How well do first-principles methods describe tetragonal BaMoO4?

Lattice constant a
- calculated, B3LYP: 5.682 Å
- calculated, HSE06: 5.622 Å
- calculated, PBE: 5.66 Å
- calculated, LDA: 5.515 Å
- calculated, LAK: 5.646 Å
- calculated, r²SCAN+rVV10: 5.586 Å
- calculated, SCAN: 5.608 Å
- calculated, r2SCAN: 5.616 Å
- calculated, RPBE: 5.742 Å
- calculated, HSE06+D3: 5.566 Å
- calculated, revPBE: 5.721 Å
- calculated, PBEsol: 5.576 Å
- calculated, PBE0: 5.62 Å
- calculated, MS2: 5.609 Å
- expt.: 5.57 Å (tetragonal)
- expt.: 5.585 Å (298 K, diffraction)

Band gap
- calculated, GW (G₀W₀@HSE06): 6.95 eV
- calculated, GW (G₀W₀@r²SCAN): 6.61 eV
- calculated, r2SCAN: 4.50 eV
- calculated, LDA: 4.08 eV
- calculated, v2-sregTM: 4.36 eV
- calculated, SOGGA11: 4.33 eV
- calculated, PBEsol: 4.04 eV
- calculated, HISS: 6.47 eV
- calculated, rVV10: 3.87 eV
- calculated, PBEsol+U: 4.32 eV
- calculated, PBE: 4.02 eV
- calculated, HSE06: 5.59 eV
- calculated, an optimally tuned hybrid with spin-orbit coupling: 6.62 eV
- calculated, GLLB-SC, on the r²SCAN structure: 6.44 eV
- expt.: 4.43 eV (Urbach fit of absorption edge)
- expt.: 4.5 eV (optical gap, scheelite, powder, ball-milled 5 h at 500 rpm, crystallite size 24 nm, UV-Vis absorption)
- expt.: 4.47 eV (optical gap, scheelite, powder, ball-milled 30 min at 850 rpm, crystallite size 27 nm, UV-Vis absorption)
- expt.: 4.3 eV (optical gap, scheelite, powder, solid-state synthesis at 900 C, crystallite size 154 nm, UV-Vis absorption)

Entropy at 300 K
- calculated, PBEsol: 151 J/(K mol BaMoO4)
- calculated, PET-OMAD-S (machine-learned potential): 153.5 J/(K mol BaMoO4)
- calculated, r2SCAN: 149.2 J/(K mol BaMoO4)
- expt.: 33 cal/(mol K) (standard entropy, 298 K)